{"compound": "Ta₈Ni", "space_group": "#139", "method": "DFT-r2SCAN", "calculated band gap E_g [eV]": 0.00}
{"compound": "cubic perovskite strontium ferrate(IV)", "system": "+3% axial strain in the [001] direction", "method": "r2SCAN+rVV10", "magnetic moment per atom [μB/atom]": 0.79, "experimental value": "unstrained SrFeO3 (Pm-3m): saturation moment per atom = 0.7 μB (in a saturating field, 4 K, pulsed-field magnetization along [111])"}
{"compound": "YCu2ZnGa", "space_group": "Imm2", "method": "DFT-r2SCAN", "stiffness coefficient c44 [GPa]": 42.8, "stiffness coefficient c55 [GPa]": 39.5, "stiffness coefficient c66 [GPa]": 33.4}
{"compound": "zircon-type LuPO4", "space_group": "I41/amd", "method": "PET-OMAD-S (machine-learned potential)", "C44 [GPa]": 51.26, "ν_VRH": 0.253, "polycrystalline longitudinal elastic wave velocity v_l [km s⁻¹]": 5.705, "aggregate shear-wave velocity V_S [km s⁻¹]": 3.280, "Debye temperature from elastic constants [K]": 477.5, "experimental value": "C44 = 84.6 GPa (Brillouin scattering), Poisson's ratio = 0.31 (Hill average of elastic constants measured by Brillouin scattering), longitudinal speed of sound = 6.4 km/s (as a Hill average, from the elastic constants), transverse speed of sound = 3.351 km/s (single crystal, Hill average of earlier measured single-crystal elastic constants), Debye temperature = 495.1 K (single crystal, from elastic constants)"}
{"compound": "La₃Al₄Ge₂", "space_group": "#12", "method": "HISS+SOC", "electronic density of states near the Fermi level (within about 0.2 eV) [states/eV per atom]": 0.275}
{"compound": "SrMg3SiN4", "space_group": "I41/a", "system": "interstitial H, in the growth that favours it most", "method": "r2SCAN with HSE06 band edges", "formation energy at the VBM for charge state +1 [eV]": -0.90, "formation energy at the VBM for charge state -1 [eV]": 4.64, "formation energy at the VBM for charge state -2 [eV]": 8.44, "formation energy at the VBM for charge state -3 [eV]": 12.66}
{"compound": "InNi₂Sn", "space_group": "#123", "method": "r2SCAN+rVV10", "enthalpy of formation [eV atom⁻¹]": -0.06}
{"compound": "C₁₄H₇Cl₂FN₂O₃", "space_group": "#2", "method": "DFT-r2SCAN", "r2SCAN band gap without spin-orbit coupling [eV]": 2.38}
{"compound": "Hf₄CuAg", "space_group": "#123", "method": "DFT-r2SCAN", "product of resistivity and electron mean free path along the least favourable axis [×10⁻¹⁶ Ω m²]": 39.2}
{"compound": "SrRuIrSi2", "space_group": "I-4m2", "method": "DFT-r2SCAN", "NN Ir–Si separation [Å]": 2.38, "NN Ru–Si separation [Å]": 2.38, "NN Sr–Si separation [Å]": 3.30}
{"compound": "cubic InP(100) grown on cubic CaSe(100)", "method": "r2SCAN+rVV10 with HSE06 band edges", "valence band discontinuity ΔE_v (positive if higher in InP) [eV]": 0.91, "conduction band discontinuity ΔE_c (positive if higher in InP) [eV]": -0.56}
{"compound": "ordered In₀.₇₅Al₀.₂₅Sb", "space_group": "#215", "system": "carbon on the antimony site (C_Sb), Δμ at the growth limit of lowest defect ΔH_f", "method": "r2SCAN+rVV10 with HSE06 band edges", "defect formation energy with E_F halfway between the VBM and CBM [eV]": 2.63}
{"compound": "Te₃Br", "space_group": "#2", "method": "r2SCAN+rVV10", "m_e* [m₀]": 0.37}
{"compound": "Co2Se3", "space_group": "R-3c", "system": "(0001) surface, 5.2 Å film", "method": "DFT-r2SCAN", "remark": "doubtful", "workfunction [eV]": 5.55}
{"compound": "Ca₃RhO₆", "space_group": "#148", "system": "evaluated at temperature T = 600 K", "method": "DFT-r2SCAN", "50% quantile of the κ_L-weighted phonon frequency distribution for a 100 nm grain size [cm⁻¹]": 72, "90% quantile of the κ_L-weighted phonon frequency distribution for a 100 nm grain size [cm⁻¹]": 203}
{"compound": "F-43m AlAs(110) on Fd-3m Ge(110)", "method": "r2SCAN+rVV10 with HSE06 band edges", "valence band discontinuity ΔE_v (positive if higher in AlAs) [eV]": -1.29, "conduction band discontinuity ΔE_c (positive if higher in AlAs) [eV]": 0.0192, "experimental value": "the interface of Ge with AlAs: valence band offset = 0.93 eV (Ge's edge is the higher, 300 K), conduction band offset = 0.55 eV (AlAs's edge is the higher, 300 K)"}
{"compound": "Sr₂MgIr₂", "space_group": "#15", "method": "DFT-r2SCAN", "normalized volume derivative of the magnetic moment, (V/M)(dM/dV)": 3.02, "bulk modulus B [GPa]": 60.2}
{"compound": "Ba₂NbN₃", "space_group": "#15", "system": "evaluated at temperature T = 300 K", "method": "DFT-r2SCAN", "ω at 50% κ_ph accumulation [cm⁻¹]": 41, "ω at 90% κ_ph accumulation [cm⁻¹]": 304}
{"compound": "BaGa₃Ge", "space_group": "#107", "method": "DFT-r2SCAN", "imaginary part of the interband dielectric function at 0.5 eV": 50, "imaginary part of the interband dielectric function at 0.75 eV": 49, "imaginary part of the interband dielectric function at 1 eV": 29, "imaginary part of the interband dielectric function at 1.25 eV": 26, "imaginary part of the interband dielectric function at 1.5 eV": 24, "imaginary part of the interband dielectric function at 2 eV": 28}
{"compound": "BaLa₂ScO₅", "space_group": "#71", "method": "DFT-r2SCAN", "α_s (opaque sample) [%]": 80, "light transmittance τ_v of a 10 nm layer [%]": 84, "spectral width of the indefinite-permittivity range [eV]": 0.00, "average interband dielectric loss factor ε″ over the 800–2500 nm band": 6.4}
{"compound": "L12 Pt3Ag", "space_group": "Pm-3m", "method": "SCAN", "mean carrier speed at the Fermi energy [10⁵ m/s]": 4.239}
{"compound": "Mn₂Pt₃Cu", "space_group": "#47", "method": "DFT-r2SCAN", "modulus of rigidity [GPa]": 84.4, "Young's modulus E [GPa]": 221, "Poisson ratio": 0.31, "ρ [g/cm3]": 14.7, "bulk modulus B [GPa]": 190, "universal anisotropic index": 0.67}
{"compound": "FrSc₅S₈", "space_group": "#12", "method": "DFT-r2SCAN", "mean Bader charge on francium atoms [e]": 0.85, "mean Bader charge on scandium atoms [e]": 1.87, "mean Bader charge on sulfur atoms [e]": -1.28}
{"compound": "palladium selenite", "space_group": "#11", "system": "hydrogen in an interstitial position (Hᵢ)", "method": "r2SCAN+rVV10 with HSE06 band edges", "zero-phonon line energy E_ZPL for capture of an electron by the defect with charge +1 [eV]": 1.69, "relaxation energy for electron capture in charge state +1 [eV]": 0.67, "average phonon energy ⟨ħω⟩ for electron trapping at a defect of charge +1 [meV]": 42, "lower bound on the Huang–Rhys factor S for electron capture in charge state +1": 16.0, "classical barrier for nonradiative electron capture in the +1 charge state [eV]": 0.39, "peak emission energy E_em for electron capture at charge +1 (if radiative) [eV]": 1.02}